Calculated properties

Within r²SCAN+U, LiSr4Mo3O12 (Im-3m) is found to have a net spin moment of 0.1 μ_B/atom.
melilite-type Ge2MnOS6Sr2 was studied in r²SCAN, where its net spin moment equals 0.0 μ_B/atom.
Within revPBE, NaCl-type gadolinium(III) nitride is found to have a net spin moment of 3.5 μ_B/atom. As measured, it has a saturation moment per atom of 3.5 μB.
Within r²SCAN, MnS3Y (Pnma, #62) is found to have a net spin moment of 0.8 μ_B/atom.
Within r²SCAN, YbCuAs2 (P4/nmm) is found to have a net spin moment of 0.0 μ_B/atom.
C16MoNb7Zr8 (P-1, #2) was studied in r²SCAN, where its net spin moment equals 0.0 μ_B/atom.
AgCoF4 (Cmmm) was studied in r²SCAN, where its net spin moment equals 0.0 μ_B/atom.
La2NiO4 (I4/mmm, #139) (sheared by +1.8% between the [100] and [001] axes) was studied in vdW-DF-cx (remark: not the ground state), where its net spin moment equals 0.1 μ_B/atom.
Fe3MnPd12 (P4/mmm, #123) was studied in r²SCAN, where its net spin moment equals 1.1 μ_B/atom.
Within r²SCAN, La2Nb6O36Te3W3 (P-3m1, #164) is found to have a net spin moment of 0.0 μ_B/atom.
Within r²SCAN, Ti4Fe2IrRh (P4/nmm) (2 + 2 superlattice) is found to have a net spin moment of 0.2 μ_B/atom.
Within WC, cubic double perovskite barium iron molybdenum oxide is found to have a net spin moment of 0.4 μ_B/atom. Experiment gives it a net moment of 0.39 μB/atom (give or take 0.1, with Fe on 1.5% of the Mo sites, at 5 K, by SQUID magnetometry, on a polycrystal).
antiperovskite Mn4N (Pm-3m) was studied in HSE06, where its net spin moment equals 3.0 μ_B/atom. Experiment gives Mn4N (Pm-3m) a saturation moment per atom of 0.24 μB (0 K, magnetization).
Within r²SCAN, Ga2O6Se (P4_2/mnm, #136) is found to have a net spin moment of 0.0 μ_B/atom.
RbLiFe2O4 (Pna21) was studied in r²SCAN+U, where its net spin moment equals 0.0 μ_B/atom.
Bi3Mn6SSe2 (C2/m, #12) was studied in HSE06 (remark: not the ground state), where its net spin moment equals 2.3 μ_B/atom.